Computed values

stannite Cu2ZnSiTe4 (I-42m), (001) facet, top layer half a layer of Cu, then 2 Te, from the bulk band edges / r2SCAN+rVV10 / surface electron affinity 4.0 eV
Cd2SnGeP4 (I-4), Er_Cd defect, Wyck. 2c, x/a = 0, y/b = 0.5, z/c = 0.25 / HSE06 hybrid DFT (remark: 4f levels left out) / transition level above valence band (+1/0) 1.40 eV / transition level below conduction band (+1/0) 0.00 eV
Rb5AuO2Te (P4/mmm) / r2SCAN+rVV10 / electron density of states mass 1.6 m_e / effective density of conduction states at 300 K 5e+19 per cm³ / distance to the next conduction band 2.04 eV / hole mass 3.0 m_e / hole density of states mass 6.7 m_e / effective density of valence states at 300 K 4.4e+20 per cm³
Rb2Li2CeTe4 (C2/m) / r2SCAN+rVV10 / mean Bader basin volume (Rb) 30.1 Å³ / mean Bader basin volume (Li) 3.9 Å³ / mean Bader basin volume (Ce) 21.4 Å³ / mean Bader basin volume (Te) 53.0 Å³
Ti3W2Zn (P4/mmm), (110) facet, 9.0 Å thick film / HSEsol / work function 4.9 eV
RbRuAsO6 (P312) / r2SCAN shifted to the HSE06 gap / refractive index at long wavelengths 2.31 / electronic permittivity 5.35 / refractive index at 589 nm 2.53 / birefringence at long wavelengths 0.427 / birefringence at 589 nm 0.615 / onset of direct absorption at 1 per μm 1.76 eV
Mg(NO3)2·2H2O (P21/c) / r2SCAN+rVV10 / exfoliation energy 23.4 meV/Å² / exfoliation energy 39 meV/atom / exfoliation energy without relaxing the layer 52.1 meV/Å² / layer ionisation energy 7.35 eV
C1b MnAuSb / r2SCAN+rVV10 / volume 22 Å³/atom; vs observed: volume = 21.58 Å³/atom (diffraction)